Q: What does r²SCAN give for MgRh2Bi in I4/mmm, no. 139 (remark: metallic, and in good metals electrons carry most of the heat)?
A: The B/G is 2.42, the v_l is 4.46 km/s, the S-wave velocity V_S is 2.30 km/s, the average acoustic velocity is 2.58 km/s, the θ_D is 300 K and the κ_min is 0.77 W m-1 K-1.

Task: estimate the HSE06+SOC result for holes in antimony telluride iodide in C2/m, no. 12.
Answer: thermopower S with 1e+18 carriers/cm³ at 900 K 592 μV/K, thermopower S with 1e+19 carriers/cm³ at 900 K 502 μV/K, thermopower S with 1e+20 carriers/cm³ at 900 K 309 μV/K and thermopower S with 1e+21 carriers/cm³ at 900 K 144 μV/K

Task: estimate the r²SCAN result for CaMgZn in P4/nmm, no. 129.
Answer: number of 3d electrons per zinc atom in filled states 10 and mean energy of the filled zinc 3d states measured from the Fermi level -7.27 eV

Task: estimate the r2SCAN+rVV10 result for BaPd2Bi2 in P4/nmm, no. 129.
Answer: nearest-neighbour bond length d(Pd–Bi) 2.75 angstrom and nearest-neighbour bond length d(Ba–Pd) 3.59 angstrom

Task: estimate the PET-OMat-S (machine-learned potential) result for CaTlInPbCl6 in R3, no. 146.
Answer: volume per atom 33.1 Å³/atom

Q: What does r²SCAN give for Pb3SnS2Se2 in Cmmm, no. 65 (6 GPa)?
A: The softest optical mode frequency at q = 0 (negative if unstable) is -49.03 cm^-1.

Task: estimate the r²SCAN result for Y2Rh3CuGa4 in P-4m2.
Answer: mean Bader basin volume V_Bader of Y 15.5 Å^3, mean Bader basin volume V_Bader of Rh 22.1 Å^3, mean Bader basin volume V_Bader of Cu 15.1 Å^3 and mean Bader basin volume V_Bader of Ga 15.5 Å^3

Q: What does r²SCAN give for orthorhombic perovskite lanthanum orthochromite?
A: The Néel point is 219 K, the mean-field transition temperature T_MF is 308 K, the Weiss constant θ is -331 K, the spin-wave bandwidth is 56 meV and the fastest spin-wave speed is 19 km/s.
In experiments on LaCrO3 (Pnma), the Néel temperature is 290 K (roughly, from the magnetisation, on a polycrystal) and the Curie-Weiss temperature is -600 K.

Task: estimate the r²SCAN result for Y4Ga12Al in Im-3m, no. 229.
Answer: electric field gradient (EFG) V_zz at yttrium nuclei 5.10 ×10²¹ V/m², Y-site field-gradient asymmetry parameter 0.00 and electric field gradient (EFG) V_zz at aluminum nuclei 0.00 ×10²¹ V/m²

Q: What does r²SCAN give for Co2LiSi in Fm-3m, no. 225 (at the lattice parameters of Co2FeSi)?
A: The bulk modulus K is 118 GPa.

Q: What does r²SCAN give for Mn4Fe3Al(111) in Cm, no. 8?
A: The specific surface energy is 2.09 J/m^2.

Task: estimate the r²SCAN result for rhombohedral K2LiAlF6(11-20) (top layer 2 F, then K2LiAlF2).
Answer: calculated surface band gap 7.21 eV

Task: estimate the r2SCAN+rVV10 result for C4H9Br3FMnN in P21.
Answer: E above hull 99 meV/atom, energy of cohesion 3.97 eV atom⁻¹ and D_calc 2.82 g cm⁻³

Task: estimate the BLYP result for SrIr2Si2(100) in I4/mmm, no. 139 (d_slab = 16.4 Å) (remark: doubtful: it includes the strain energy of another functional's geometry).
Answer: specific surface energy 1.17 J/m^2

Task: estimate the PET-OMAD-S+D3(BJ) (machine-learned potential) result for KIrS2 in R3m (-1.5% uniaxial strain along [0001]).
Answer: energy relative to the unstrained structure 1.162 meV/atom and axial stress under uniaxial loading (tensile positive) -1.313 GPa

Task: estimate the r2SCAN+rVV10 with HSE06 band edges result for ZrS3 on SnS (remark: this method failed a lab check: barrier for holes).
Answer: VBO (bottom layer − the top layer) 1.40 eV